| formula | space group | system | measured | method | remark | result |
|---|---|---|---|---|---|---|
| triclinic Na2Te5 | #2 | - | - | r²SCAN+rVV10 | - | heat of formation -0.5 eV atom⁻¹ |
| LiSr2ScSi2 | Pmc21 | - | - | DFT (r2SCAN) | - | D_calc 3.05 g/cm³; energy relative to competing phases 32 meV per atom; crystal binding energy relative to isolated atoms 3.62 eV atom⁻¹ |
| orthorhombic germanium(IV) sulfide | #72 | biaxially strained by +1.2% in the (001) plane | unstrained GeS2 (I-42d): volume 22.88 Å³/atom (diffraction) | r²SCAN+D3(BJ) | - | volume 26 A^3/atom |
| trigonal BiPbAs | #156 | - | - | r²SCAN+rVV10 | - | energy relative to competing phases 18 meV per atom; crystal binding energy relative to isolated atoms 2.95 eV atom⁻¹; density of states at the Fermi energy 0.099 per eV per atom |
| tetragonal CdMgGe2P4 | #82 | - | - | hybrid DFT (HSE06) | - | computed electronic band gap 2.1 eV |
| tetragonal Ca2PBr | #141 | - | - | DFT (r2SCAN) | - | heat of formation -1.8 eV atom⁻¹ |
| tetragonal Hg3Zr2Mg | #123 | - | - | DFT (r2SCAN) | - | bulk elastic modulus 90 GPa |
| orthorhombic strontium monosilicide | #63 | - | - | DFT-PBE | doubtful | avg. Fermi velocity vF 3.602 10⁵ m/s |
| orthorhombic RuGdO3 | #62 | - | - | DFT (r2SCAN) | - | magnetic moment 1.2 μB/atom |
| hexagonal Mo3HfN4 | #187 | - | - | DFT (r2SCAN) | - | lowest Γ-point phonon frequency excluding acoustic modes (imaginary reported as negative) 80.64 1/cm |
| trigonal SnHgSe3 | #156 | isolated sheet, 2 ML | - | PBE+D3(BJ) | - | cleavage energy 0.4 J/m^2 |
| LiNiMnO4 | Imma | - | - | r²SCAN+U | - | D_calc 4.57 g/cm³ |
| Cs6K2O | I4/mmm | - | - | r²SCAN+rVV10 | - | heat of formation -0.4 eV atom⁻¹ |
| rhombohedral NbIrSr2O6 | #155 | - | - | DFT (r2SCAN) | - | magnetic moment 0.0 μB/atom |
| tetragonal HgNa2I4 | #111 | - | - | r²SCANh | - | computed electronic band gap 2.9 eV |
| Hf2TiC3 | P-3m1 | - | - | DFT-PBE | - | heat of formation -0.9 eV atom⁻¹ |